Computed values

## C14H14F3NO2 (P-1, triclinic)
DFT-HSE06 results
calculated energy band gap: 5.29 eV

## NiRh3Co4 (P4mm), -2.25% uniaxial strain along [110]
PBEsol+DMFT results
calculated energy band gap: 0.00 eV

## Nb6Cr5Ni (Immm, orthorhombic)
DFT-r2SCAN results
calculated energy band gap: 0.00 eV

## InSe3 (P1, triclinic)
G0W0 with spin-orbit coupling results
calculated energy band gap: 1.60 eV

## Rb2H2Se (C2/c, monoclinic)
DFT-HSE06 results
calculated energy band gap: 4.10 eV

## InAl2 (P-3m1, trigonal), (11-20) face, 4.5 Å thick
DFT-PBEsol results
calculated energy band gap: 0.00 eV

## WCo (Pmma)
LAK results
calculated energy band gap: 0.00 eV

## Rb2Te5 (C2/m)
HSEsol results
calculated energy band gap: 0.83 eV

## ordered Al0.25Ga0.75P0.5As0.5 (P3m1, trigonal), pressure: 4 GPa
r2SCAN+D3(BJ) results
calculated energy band gap: 1.35 eV

## LaCo2PtAl2 (Cccm, orthorhombic)
DFT-HSE06 results
calculated energy band gap: 0.00 eV

## B4AsSb3 (R3m)
TPSS results
calculated energy band gap: 0.64 eV

## tellurium dibromide (P1, triclinic)
r2SCAN+rVV10 results
calculated energy band gap: 1.52 eV

## K2CePuO4 (P2/m, monoclinic)
r2SCAN+U results
calculated energy band gap: 1.04 eV

## Sr5PdPt (P2_1/m, monoclinic)
DFT-r2SCAN results
calculated energy band gap: 0.00 eV

## RbCaSb (P4/nmm)
DFT-HSE06 results
calculated energy band gap: 2.24 eV

## MgHfZnIn (Pmmm, orthorhombic)
DFT-r2SCAN results
calculated energy band gap: 0.00 eV

## SnPb2CGe2 (I-4m2, tetragonal), under +1.8% shear between [001] and [110]
r2SCAN+rVV10 results
calculated energy band gap: 0.00 eV

## RbLi2SbI6 (R-3)
DFT-HSE06 results
calculated energy band gap: 3.28 eV

## Mo2NbIr (P42/mmc)
DFT-HSE06 results
calculated energy band gap: 0.00 eV

## PdPt3In2Te6 (P-3m1, trigonal)
DFT-HSE06 results
calculated energy band gap: 0.00 eV

## LuFe2O4 (R-3m)
RPBE results
calculated energy band gap: 0.00 eV
experiment: band gap = 0.5 eV (optical spectroscopy)

## CrNi5Ir2 (Pbam)
DFT-r2SCAN results
calculated energy band gap: 0.00 eV

## Co2NiGa3 (P4/mmm, tetragonal)
rVV10 results
calculated energy band gap: 0.00 eV

## Hf5Ge3B (P6_3/mcm, hexagonal)
DFT-r2SCAN results
calculated energy band gap: 0.00 eV